Calculated properties

Calculations on CdPO2Cl (P21/m) with r2SCAN+D4 yield an orientationally averaged effective hole mass (harmonic average) of 1.254 m₀.

With r2SCAN, we obtain for Li8NbO6 (P-1, #2) a mean Nb spin moment together with the spin it induces in its surroundings of 0.99 μB.

Calculations on a substitutionally disordered alloy of YVxAs1−xO4 (x = 0.5) (I41/amd, #141) with r2SCAN yield a formation enthalpy of -2.96 eV atom⁻¹.

With r2SCAN+rVV10 with HSE06 band edges, we obtain for a SrAu2O4(112)/TiO2(110) [P42/mnm] stack a VBO (film relative to the substrate) of 1.17 eV and a CBO (film relative to the substrate) of 0.919 eV.

Calculations on SrAu2SnGe (P4/nmm, #129) with r2SCAN (remark: metallic, and in good metals electrons carry most of the heat) yield a bulk-to-shear modulus ratio of 2.99, a longitudinal sound velocity of 3.35 km s⁻¹, a S-wave velocity V_S of 1.61 km s⁻¹, a mean acoustic wave velocity of 1.81 km s⁻¹, a Debye temperature of 189 K and a κ_min of 0.45 W m-1 K-1.

With r2SCAN, we obtain for HfTaMnRu (P4mm, #99) a g(E_F) of 0.19 per eV per atom.

With r2SCAN+rVV10, we obtain for TlBiP2Se6 (P21/c) an atomic volume of 26.7 Å³ per atom. Experiment gives it a volume of 26.17 Å³/atom (293 K, diffraction).

Calculations on TlGeCl3 (Pc) with r2SCAN+rVV10 yield a formation enthalpy of -1.08 eV atom⁻¹.